Formula	Space group	Case	experiment	Method	Remark	Result
MgSi	P2₁/m, No. 11	-	-	r2SCAN meta-GGA	-	second-order elastic constant C11 131 GPa; second-order elastic constant C12 42.3 GPa; second-order elastic constant C13 45.1 GPa; second-order elastic constant C22 147 GPa; second-order elastic constant C23 25.4 GPa; second-order elastic constant C33 96.7 GPa
amorphous Sb₂₄S₇₆	-	-	-	a learned potential	the network and its density may be an artifact of the potential	ρ 3.328 g/cm^3; number density (ρ_N) 37.401 atoms/nm³
AuBi₂La	I4/mmm, No. 139	-	-	r²SCAN+rVV10	-	L* (CIELAB colour) 82; a* (CIELAB colour) -1; b* 1; C*_ab 1
wurtzite OZn	-	sulfur dopant on an oxygen site (SO)	-	PBE0	the host may rearrange around S_O(+2)	(2+/0) CTL above the VBM 0.45 eV
BiLu₃Mo₂O₁₂	P2, No. 3	(001) surface	-	r²SCAN+U	-	specific surface energy 1.45 J m-2
Cl₈Cu₂Ga₂Se₇	C2/c, No. 15	-	-	r²SCAN+rVV10	-	E_hull 0.0 meV/atom; cohesive energy (E_coh) 3.05 eV/atom; mass density 3.56 g/cm^3
SrCrF4	I4/mcm	(101) surface, ending in F over Sr, from the bulk band edges	-	HSE06 hybrid DFT	-	valence band maximum below the vacuum level 4.63 eV
NdBiO2Br2	P4mm	-	-	HSE06+D3	-	300 K lattice thermal conductivity (LTC) along a from the Peierls–Boltzmann equation using HSE06 4.82 W m⁻¹ K⁻¹; κ_lat along the b axis at room temperature from the phonon Boltzmann equation in HSE06 4.82 W m⁻¹ K⁻¹; κ_L along c at room temperature (HSE06, phonon BTE) 0.91 W m⁻¹ K⁻¹; HSE06-BTE ratio of four-phonon to total scattering for heat-conducting modes at room temperature 10.1 %; maximum directional lattice thermal conductivity κ_lat at room temperature (BTE with HSE06 force constants) 4.82 W m⁻¹ K⁻¹; Λ at κ_cum/κ_L = 0.5 (HSE06 phonon BTE, 300 K) 12.7 nm
Ga₂HfPt₂	Pmmn, No. 59	-	-	r2SCAN meta-GGA	-	interband contribution to ε_2 at 0.5 eV 28; interband contribution to ε_2 at 0.75 eV 33; interband contribution to ε_2 at 1 eV 35; interband contribution to ε_2 at 1.25 eV 27; interband contribution to ε_2 at 1.5 eV 25; interband contribution to ε_2 at 2 eV 19
MoIrPt2	Pmm2	-	-	r2SCAN meta-GGA	-	N_4d(E_F) of Mo in states/(eV·Mo atom) 0.93; N_5d(E_F) of Ir in states/(eV·Ir atom) 0.56; N_5d(E_F) of Pt in states/(eV·Pt atom) 0.48
ScAl3	R-3m	-	-	r2SCAN meta-GGA	-	net magnetization 0.00 Bohr magnetons per atom
AgSn₃Sr₃	C2/m, No. 12	-	-	r2SCAN meta-GGA	-	incompressibility 39 GPa
Ag₃GaO₄Pd	P2/m, No. 10	-	-	r2SCAN meta-GGA	-	mass density 7.84 g/cm^3; formation energy with respect to competing phases 40 meV/atom; cohesive energy (E_coh) 3.78 eV/atom; DOS at E_F 0.12 per eV per atom
Ag₂CdSiTe₄	I-42m, No. 121	antisite tellurium on the cadmium sublattice (TeCd), growth conditions giving the lowest defect formation energy	-	r²SCAN+rVV10 with HSE06 band edges	-	energy of formation for net charge +1 with the electron chemical potential at the VBM 0.84 eV; energy of formation for net charge 0 with the electron chemical potential at the VBM 0.93 eV; energy of formation for net charge -1 with the electron chemical potential at the VBM 1.72 eV; energy of formation for net charge -2 with the electron chemical potential at the VBM 2.73 eV
B₂O₅Pb₂	P1, No. 1	lead self-interstitial (Pbᵢ)	-	HSE06 hybrid DFT	further charges may be stable	(2+/+) CTL above the VBM 2.15 eV; (2+/+) CTL below the CBM 1.61 eV; (+/0) CTL above the VBM 2.69 eV; donor ionization energy (+/0) 1.07 eV
N₂O₃Ti₃	Cm, No. 8	fluorine dopant on an oxygen site (FO), 2a position, fractional coordinates 0.91, 0, 0.56, equilibrated with the crystal's decomposition phases	-	r²SCAN with HSE06 band edges	-	energy of formation for net charge 0 with the electron chemical potential at the VBM 0.92 eV
CaThN2	I41/amd	-	-	r²SCAN shifted to the HSE06 gap	-	n_⊥c (λ = 589 nm) 2.80; n (E ∥ c, λ = 589 nm) 2.75
cubic KCl(100)/trigonal BaMg₂As₂(10-11) heterostructure	-	-	-	r²SCAN+rVV10 with HSE06 band edges	-	valence band discontinuity ΔE_v (positive if higher in KCl) -4.33 eV; conduction band discontinuity ΔE_c (positive if higher in KCl) 0.688 eV
Al₂BaHfO₆	P4/mmm, No. 123	-	-	r2SCAN meta-GGA	-	volume 10.4 Å³/atom
CdPb₅Te₆	C2/m, No. 12	-	-	r²SCAN+rVV10	-	E_hull 27 meV/atom; cohesive energy (E_coh) 3.12 eV/atom; mass density 8.02 g/cm^3; formation energy per atom including spin-orbit coupling -0.393 eV/atom
Ir₂Lu₅	C2/c, No. 15	(001) surface, 10.4 Å thin film	-	HSE06 hybrid DFT	-	E_vac − E_F 3.25 eV
C54 Al₂Ru	-	manganese dopant on a ruthenium site (MnRu), 12.5% Mn-doped	undoped Al2Ru (Fddd): band gap = 0.3 eV (polycrystal, 95% dense, Arrhenius fit of resistivity above 500 K)	HSE06 hybrid DFT	-	calculated largest energy gap near the Fermi level 0.218 eV; calculated HOMO-LUMO gap 0.218 eV; total magnetization of the cell 1 Bohr magnetons; largest single-site spin moment (m_max) 2.995 Bohr magnetons
Ti(0001) bonded to ThO₂(110)	-	-	-	r²SCAN+rVV10 with HSE06 band edges	-	E_c − E_F at the interface 1.33 eV
Ba2Sr2HgMn2O9	P321	(10-11) surface	-	r²SCAN+U	-	specific surface energy 0.83 J m-2
B₂CaPd₆PtSr₂	R-3m, No. 166	-	-	r2SCAN meta-GGA	-	ρλ along the worst axis 56.5 ×10⁻¹⁶ Ω m²
MgCdTe2	Pmn21	-	-	r²SCAN+rVV10	-	minimum magnesium–tellurium bond distance d_min 2.78 Å; minimum cadmium–tellurium bond distance d_min 2.82 Å
CaCoNb2N4	Cmcm	-	-	r2SCAN meta-GGA	-	Co 3d orbital occupancy per atom 7.5; occupied Co 3d band center relative to the Fermi level -3.12 eV; Nb 4d orbital occupancy per atom 3.2; occupied Nb 4d band center relative to the Fermi level -4.55 eV; N 2p orbital occupancy per atom 4.2; occupied N 2p band center relative to the Fermi level -4.75 eV
ClEuMoO₄	P-1, No. 2	-	-	r2SCAN meta-GGA	-	effective valence band density of states (300 K) 3.3e+20 per cm³; energy separation to the next valence band of the same spin 0.09 eV; energy separation between the spin-up and spin-down valence-band maxima 0.14 eV
beta-GaS	P63/mmc	holes	-	PBEsol on HSE06 bands	-	drift mobility along the a axis at room temperature 20 cm2/V·s; c-axis drift mobility (300 K) 140 cm2/V·s
CFe₂	I4/mcm, No. 140	-	-	r2SCAN meta-GGA	without LO-TO splitting	highest phonon wavenumber at q = 0 (without LO–TO splitting) 456 cm⁻¹
AgGa₂Mg₆	C2/m, No. 12	-	-	r2SCAN meta-GGA	-	free-carrier plasma frequency 6.37 eV; rms band velocity at the Fermi level 10.1 ×10⁵ m/s; interconnect figure of merit ρλ 13.0 ×10⁻¹⁶ Ω m²; minimum unscreened plasma frequency 6.33 eV; largest principal plasma frequency 6.45 eV; ρ × λ (best axis) 12.9 ×10⁻¹⁶ Ω m²
Fm-3m ThN(111) on 6H SiC(0001)B	-	-	-	r²SCAN+rVV10	-	smallest cross-interface atomic separation 2.48 Å; interface dipole (ID) -1.51 eV